Simulation summary

## Zr$_{4}$MoZn$_{3}$ (Im$\bar{3}$m)
r2SCAN results
density: 7.38 g/cm³
energy above competing phases: 32 meV/atom
cohesive energy: 4.34 eV/atom
states at Fermi level: 1.06 per eV per atom

## Si$_{0.91}$B$_{0.09}$O$_{1.955}$ glass
r2SCAN+rVV10 results
remark: a learned potential made the glass; the cells have voids
density: 2.19 g/cm³

## ordered CdSnAs$_{1.5}$P$_{0.5}$ (C2)
r2SCAN+rVV10 results
density: 5.47 g/cm³
energy above competing phases: 2 meV/atom
cohesive energy: 2.96 eV/atom

## YCo$_{2}$Ge$_{2}$ (I4/mmm)
r2SCAN results
density: 7.533 g/cm³
mean distance to the nearest neighbour: 2.463 Å
lattice constant a: 3.924 Å
lattice constant c: 10.08 Å
mean distance from the Co site to its 4 nearest neighbours: 2.313 Å
observed: a = 3.97, c = 10.06 Å (ThCr2Si2-type tetragonal, 300 K, powder x-ray diffraction)